Simulation summary

r²SCAN gives O5Pb2W (C2/m) an average volume per atom of 17.6 Å³/atom.
r²SCAN predicts that L12 LaPd3 (under biaxial strain of -1.2% in the (001) plane) has an average band velocity magnitude at EF of 7.859 10⁵ m/s, a free-carrier plasma energy averaged over all directions of 4.635 eV, a bare in-plane plasma frequency ωp,ab of 4.615 eV, an intraband plasma frequency ωp (E ∥ c) of 4.675 eV, a (ρλ)_avg over directions of 18.84 10⁻¹⁶ Ω m² and a product of resistivity and electron mean free path in the ab plane of 19.01 10⁻¹⁶ Ω m².
r²SCAN+rVV10 predicts that CuNaTe (P63/mmc) has a B0 of 39 GPa.
linear response in PBEsol gives BCSc (P-6m2) an electron-phonon coupling strength of 0.15.
GGA-PBEsol predicts that lanthanum oxytelluride (I4/mmm) (under biaxial strain of +1.5% in the (001) plane) (remark: doubtful) has a harmonic average of the effective mass of holes over crystal directions of 0.504 m0.
revTPSS gives NaCl-type scandium bismuthide an average volume per atom of 26.6 Å³/atom.
PET-OMat-S (machine-learned potential) predicts that Ag2AuSn (P-6m2) has an average volume per atom of 20.0 Å³/atom.
GGA-PBEsol predicts that AlGa2P3 (P3m1) (remark: without LO-TO splitting) has a highest Γ-point phonon frequency of 439 cm^-1.
DD-r²SCANH with spin-orbit coupling predicts that O5Pb2Te (C2/c) has a DD-r2SCANH minimum direct gap minus fundamental gap of 0.28 eV.
PBEsol+DMFT at 600 K with J = 0.2 eV and a fixed double counting gives Hg2Pd3S6V (P-3m1) (j: 0.2, double counting: fixed, kelvin: 600) a magnetic-ion contribution to the states at the poorer edge of the DMFT gap (0 if there is no gap or a wide band sets it) of 0.0 %.
PBE+D3 predicts that InGa2P3 (P3m1) (-1% uniaxial strain along [0001]) has an E_strained − E_unstrained of 1.187 meV/atom and a uniaxial stress σ (positive in tension) of -1.370 GPa.
r²SCAN+rVV10 gives BrCl5Pd3 (P-1) a calculated density of 4.66 g/cm^3, an energy above the convex hull of competing phases of 17 meV/atom and a cohesive energy of 3.02 eV atom⁻¹.
GGA-PBEsol gives rock-salt zirconium carbide (strained +3.38% in shear between [110] and [001]) a density of states within about 0.2 eV of the Fermi energy of 0.153 states/eV per atom, an average band velocity magnitude at EF of 5.328 10⁵ m/s, a free-carrier plasma energy averaged over all directions of 3.191 eV, a (ρλ)_avg over directions of 31.86 10⁻¹⁶ Ω m², an E_strained − E_unstrained of 7.129 meV/atom and a τ of 5.324 GPa.
DFT-LDA predicts that silver indium telluride (I-42d) has an average volume per atom of 31.9 Å³/atom. Experiment gives it a volume of 33.02 Å³/atom (diffraction).
PBEsol, from the elastic constants predicts that B8LuNi2Sc (Amm2) has a longitudinal elastic wave velocity of the polycrystalline aggregate of 8.05 km/s, a polycrystalline shear wave velocity vs of 4.87 km/s and an elastic Debye temperature of 771 K.
GFN1-xTB (tight binding) gives wurtzite boron phosphide (P63mc) (at 4 GPa) (remark: doubtful) an electron band mass of 0.55 m0. Measurements on BP (zincblende, F-43m) at ambient pressure find an electron mass of 0.67 m_e (300 K).